## ordered ZnGeAs0.5P1.5 [C2]
DFT-r2SCAN results
remark: signs depend on the cell's orientation
d34: 0.9 pC/N
d36: 0.4 pC/N

## RuTiMgS4 [Imma]
DFT-r2SCAN results
magnetic moment: 0.0 μB/atom

## InZnAgF6 [P-31c], at 300 kelvin
DFT-r2SCAN results
median mean free path of heat-carrying phonons: 5.8 nm
median group velocity of heat-carrying phonons: 1.5 km/s
τ_median of heat-conducting phonons: 3.6 ps

## ZrCo2SiGe [Cmme], (2+2) SL
BEEF-vdW results
DOS within ~0.4 eV of EF: 0.656 states/eV per atom

## CaF2 (calcium fluoride) [Fm-3m]
a hybrid's calculation of manganese's light (HSE06 ΔSCF on r2SCAN+U's structure, scaled to measurement) results
Mn²⁺ emission energy: 2.453 eV

## ZnScPO [P4/nmm]
PET-OMAD-S (machine-learned potential) results
elastic tensor component C44: 6.23 GPa
VRH Poisson's ratio: 0.359

## Al8IrLa2 [P4/mmm]
DFT-r2SCAN results
CIELAB lightness L*: 82
redness (a*): -2
CIELAB b*: 1
chroma C*: 3

## AgGdO2 [R-3m]
DFT-HSE06 results
ΔHf: -2.3 eV per atom

## MoBa2N3 [Cmce]
DFT-r2SCAN results
atomic volume: 20 Å^3/atom

## Ca2Pt3Ge2 [C2/m]
DFT-r2SCAN results
absorptive part of the interband relative permittivity at 3 eV: 11
absorptive part of the interband relative permittivity at 5 eV: 6.6

## Zn3CuTi2 [Pmm2]
DFT-r2SCAN results
d(log moment)/d(log volume): 1.15
inverse volume compressibility: 119 GPa

## RhBiBa2O6 [Fm-3m]
DFT-r2SCAN results
reflectivity for light of wavelength 450 nm: 38 %
reflectivity for light of wavelength 550 nm: 38 %
reflectivity for light of wavelength 633 nm: 36 %
reflectivity for light of wavelength 650 nm: 35 %

## trigonal lanthanum fluoride
DFT-r2SCAN results
compression modulus: 113 GPa
measured: bulk modulus = 104.9 GPa (tysonite)

## Mo4Nd2O15 [P-1]
DFT-r2SCAN results
ΔHf: -2.6 eV per atom

## MgSrBaSb2 [Cmc21], at 300 kelvin
r2SCAN+rVV10 results
upper cut-off frequency enclosing 50% of the integrated spectral thermal conductivity κ(ω) for 100 nm grains: 47 cm^-1
upper cut-off frequency enclosing 90% of the integrated spectral thermal conductivity κ(ω) for 100 nm grains: 95 cm^-1

## NpTl3Cl6 [P21/c]
r2SCAN+U results
net magnetization: 0.14 T

## Nb2Mg3O8 [Cmce], niobium-on-magnesium antisite defect, Wyck. 4a, frac. coords. 0 0 0
DFT-HSE06 results
trap level Et − Ev (+3/+2): 2.14 eV
trap depth Ec − Et (+3/+2): 3.97 eV
trap level Et − Ev (+2/+1): 3.31 eV
trap depth Ec − Et (+2/+1): 2.80 eV
trap level Et − Ev (+1/0): 4.50 eV
trap depth Ec − Et (+1/0): 1.61 eV

## TaCrMg2N4 [P2/m]
DFT-r2SCAN results
E_above_hull: 0.0 meV per atom
E_coh: 5.46 eV per atom
theoretical density: 7.03 g/cc
formation energy E_f calculated with spin–orbit coupling (SOC): -1.206 eV per atom

## CuSeO3 (copper selenite) [P21/c], at 300 kelvin
r2SCAN+rVV10 results
upper cut-off frequency enclosing 50% of the integrated spectral thermal conductivity κ(ω) for 100 nm grains: 60 cm^-1
upper cut-off frequency enclosing 90% of the integrated spectral thermal conductivity κ(ω) for 100 nm grains: 192 cm^-1

## Ti3Pd4 [I4/mmm]
DFT-r2SCAN results
magnetic moment: 0.0 μB/atom

## Nd2CuGa3 [P6/mmm], (10-11) surface
DFT-r2SCAN results
workfunction: 2.9 eV

## C32H22F10N2O6 [P-1]
r2SCAN+rVV10 shifted to the HSE06 gap results
refractive index at 589 nm for light polarized at 19° to a: 1.48
RI at 589 nm (32° from the c axis): 1.89
RI at 589 nm (vibration direction 39° from b): 2.00

## anti-Ruddlesden-Popper Ca4Sb2O, fluorine on the oxygen site, growth conditions giving the lowest defect formation energy
r2SCAN+rVV10 with HSE06 band edges results
remark: further charges may be stable
E_form at the VBM (q = +1): -1.06 eV

## Al4In2As3Sb3 [Cm], gallium on the aluminum site (site 1 of 4), doped with 4.17% gallium
DFT-HSE06 results
computed width of the largest electronic gap close to EF: 0.989 eV
computed ε(lowest unoccupied) − ε(highest occupied): 0.989 eV